At the DFT-r2SCAN level, LaZnAsO (R-3m) (at 300 K) shows a median mean free path of heat-carrying phonons of 73 nm, a median vg (heat carriers) of 2.5 km s⁻¹ and a median lifetime of heat-carrying phonons of 27 ps.

At the r²SCAN+U level, K3CaPu2O9 (Cm) shows an enthalpy of formation of -2.52 eV atom⁻¹.

As measured, LaFeO3 (Pnma) has an ordered moment of 4.6 μB (for Fe). According to r²SCAN+U, orthorhombic LaFeO3 (Pnma) has a maximum sphere-projected spin moment of 3.93 μ_B, a mean spin splitting ⟨ΔEs⟩ of the filled bands (topmost 1 eV) of 0.012 eV, a mean spin-splitting energy over the first 1 eV of the unoccupied bands of 0.005 eV and an E(best non-AM order) − E(best AM order) of 33 meV per magnetic atom.

According to DFT-r2SCAN, Sc3Rh3Ge2As (P-62m) has a 3d orbital population per Sc atom (occupied states) of 1.8, a band center ε_3d − EF of occupied Sc states of -2.30 eV, a 4d orbital population per Rh atom (occupied states) of 8.3, a band center ε_4d − EF of occupied Rh states of -2.88 eV, a 4s orbital population per Ge atom (occupied states) of 1.4 and a band center ε_4s − EF of occupied Ge states of -9.30 eV.

At the DFT-r2SCAN level, Y9In3N2 (P-3m1) shows an average Bader volume per Y atom of 19.0 Å³, an average Bader volume per In atom of 44.4 Å³ and an average Bader volume per N atom of 15.8 Å³.

According to r²SCAN with HSE06 band edges, a carbon substitutional on arsenic (CAs) in orthorhombic AsCa3N (at the allowed chemical potentials that minimize its formation energy) has a formation energy (EF = Eg/2) of 2.42 eV.

According to r²SCAN+U, Bi2NiCoO6 (P21/c) has a total magnetic moment per atom of 0.13 Bohr magnetons per atom.

According to DFT-PBEsol, Cd2Ge8S5SeTe4 (Cm) has an enthalpy of formation of -0.23 eV atom⁻¹.

According to r²SCAN+rVV10, P31c Ge3N4(10-10) covered by Pnma Sb2Se3(100) has a work of separation of 1.02 J m-2, a shortest nearest-neighbor distance across the interface of 2.05 Å and an interface dipole potential of -0.66 eV.

At the DFT-r2SCAN level, Co at infinite dilution in rutile IrO2 (remark: it replaces Ir) shows a heat of solution ΔH_sol at the solubility limit of 0.40 eV and a solute-induced volume change of -6.0 Å³ per solute atom.

According to DFT-r2SCAN, Nb5O17Sr5 (Pnnm) has an enthalpy of formation of -3.19 eV atom⁻¹.

According to r²SCAN+rVV10, AsBaCsSe4 (P21/m) has a splitting of the top two valence bands of 0.12 eV.

At the r²SCAN+rVV10 level, KNaS3 (Cmc21) shows a hole effective mass along [100] of 3.3 mₑ, a mh* along c of 3.4 mₑ and a m*h,b of 18 mₑ.

According to DFT-r2SCAN, AlLaSc2 (P4/mmm) has a calculated density of 4.26 g/cm^3.

At the r²SCAN with HSE06 band edges level, a silver vacancy defect (VAg) in Ag2GaS4Y (P1) (Wyck. 1a, frac. coords. 0.22 0.94 0.44) (remark: further charges may be stable) shows a N_unpaired (q = 0) of 1 and a N_unpaired (q = -1) of 0.00.

At the DFT-r2SCAN level, Mg3Nb2O8 (C2/m) (-4.5% uniaxial strain along [001]) shows a calculated E_gap of 4.79 eV.

At the r²SCAN+U level, Br6CeFr2Na (Fm-3m) shows a convex hull distance ΔE_hull of 0.0 meV atom⁻¹ and a calculated density of 4.64 g/cm^3.

According to DFT-HSE06, a hydrogen–carbon defect pair (H_{i}–C_{i}) in C (Fd-3m) has an Eb (isolated defects minus complex) for Fermi level at the valence band maximum of 2.45 eV, an Eb (isolated defects minus complex) for Fermi level in the middle of the gap of 4.00 eV, an Eb (isolated defects minus complex) for Fermi level at the conduction band minimum of 2.57 eV and an Eb (isolated defects minus complex) for neutral defects of 4.00 eV.

At the DFT-r2SCAN level, Ag3Au6Pd2 (C2/m) shows an enthalpy of formation of -0.10 eV atom⁻¹.

At the r²SCAN+U level, a random alloy of Ta2V0.75Mg0.25O6 (P42/mnm) shows an average sphere-integrated spin moment magnitude per V atom of 2.14 μ_B.

According to DFT-r2SCAN, Ca5InPd4 (P4/mmm) has an absorption cross section per unit volume of a small sphere in water from 400 to 700 nm of 40 μm²/μm³ and an absorption cross section per unit volume of a small sphere in water from 700 to 1350 nm of 4.1 μm²/μm³.

At the derived from AMSET without the carriers' screening of phonons (r²SCAN's bands fitted to HSE06's, with spin-orbit coupling), and from the phonons' Boltzmann equation (r²SCAN+rVV10) level, Cu2Se3Ti (Pmmn) (temperature: 300) shows a ZT_max (p-type, T = 600 K, κph scaled from 300 K) of 0.59.

In experiments on AgGaS2 (I-42d), the volume is 21.30 Å³/atom (diffraction). At the HSE06+D3 level, chalcopyrite AgGaS2 (I-42d) shows a cell volume per atom of 20.9 Å3/atom.

At the DFT-r2SCAN level, Au2InNi2 (P4/mbm) shows a nickel electric field gradient (Vzz) of -2.44 ×10²¹ V/m², a quadrupole asymmetry parameter for nickel of 0.85, a magnitude of CQ(Ni) of 9.54 MHz, a highest ν_NQR(Ni) of 5.32 MHz, an indium electric field gradient (Vzz) of 22.3 ×10²¹ V/m² and a quadrupole asymmetry parameter for indium of 0.00.

According to r²SCAN+U, beta-As2Co2O7 (C2/m) has a 3d orbital population per Co atom (occupied states) of 7.1, a centre of gravity of the occupied Co 3d states with respect to the top of the valence band of -2.35 eV, a 4s orbital population per As atom (occupied states) of 0.5, a centre of gravity of the occupied As 4s states with respect to the top of the valence band of -9.50 eV, a 4p orbital population per As atom (occupied states) of 1.2 and a centre of gravity of the occupied As 4p states with respect to the top of the valence band of -5.77 eV.

At the r²SCAN with HSE06 band edges level, a magnesium-on-strontium antisite defect (MgSr) in MgO6Sr2Te (C2/m) (at the allowed chemical potentials that minimize its formation energy) shows a formation energy (charge +2, Fermi level at VBM) of 0.97 eV, a formation energy (charge +1, Fermi level at VBM) of 0.83 eV, a formation energy (charge 0, Fermi level at VBM) of 1.58 eV, a formation energy (charge -1, Fermi level at VBM) of 6.21 eV and a formation energy (charge -2, Fermi level at VBM) of 10.47 eV.

According to r²SCAN + spin-orbit coupling, holes in Ag2GeTeO6 (R3) (remark: The undoped crystal's own electrons and holes change the coefficient by 10 μV/K or more up to 10¹⁸ per cm³ at 600 K and up to 10¹⁹ at 900 K, and the second set's often at heavier doping and lower temperature too. Those values, of which some even have their sign reversed, hang on the gap, and on giving electrons and holes the same relaxation time. r2SCAN usually makes a gap too narrow. HSE06 gives these bands a gap of 1.97 eV) has a 600 K Seebeck coefficient when doped to 1e+18 carriers per cubic centimeter of 764 μV/K, a 600 K Seebeck coefficient when doped to 1e+19 carriers per cubic centimeter of 612 μV/K, a 600 K Seebeck coefficient when doped to 1e+20 carriers per cubic centimeter of 414 μV/K and a 600 K Seebeck coefficient when doped to 1e+21 carriers per cubic centimeter of 216 μV/K.

At the DFT-r2SCAN level, FO3TaZn (P-1) (300 K) shows a cubic-to-harmonic force ratio in percent at classical thermal displacements of 15, a percentage share of four-phonon interactions in the scattering of heat-conducting phonons of 18 and a percentage of κ_lat carried by phonon coherences of 14.

At the DFT-r2SCAN level, Li3AuO3 (P42/mnm) shows a root-mean-square displacement of Li along one axis at 0 K of 0.085 Å, a root-mean-square displacement of Au along one axis at 0 K of 0.031 Å and a root-mean-square displacement of O along one axis at 0 K of 0.056 Å.

According to DFT-r2SCAN, In3La2Y2 (Cmmm) has a cell volume per atom of 29.8 Å3/atom.

At the DFT-r2SCAN level, pyrite-type CdS2 shows an incompressibility of 67 GPa.

As measured, PdSi (Pnma) has a density of 7.69 g/cm³. According to DFT-r2SCAN, orthorhombic PdSi has a calculated density of 7.56 g/cm^3, an energy relative to the most stable decomposition products of 2 meV atom⁻¹, a cohesive energy per atom of 4.89 eV atom⁻¹ and a density of states at the Fermi level of 0.25 per eV per atom.